{"formula": "SnBaF₆", "sg": "R3̄m, rhombohedral", "xc": "r2SCAN", "bulk elastic modulus [GPa]": 57}
{"formula": "K₂TeI₄", "sg": "I4/mmm, tetragonal", "xc": "BEEF-vdW", "bulk elastic modulus [GPa]": 9}
{"formula": "orthorhombic VSr₂O₄", "xc": "r2SCAN+U", "computed bandgap [eV]": 1.13, "experiment": "VSr2O4 (I4/mmm): band gap 0.2 eV (film, optical conductivity)"}
{"formula": "Bi replacing Ge or Si at the interface between Ge and the Si(110) substrate", "case": "1.59×10¹⁴ cm⁻²", "xc": "r2SCAN", "ΔE_seg (bulk Si → interface) [eV]": -0.01, "ΔE_seg (bulk Ge → interface) [eV]": 0.02, "partitioning energy (bulk Ge minus bulk Si) [eV]": -0.03}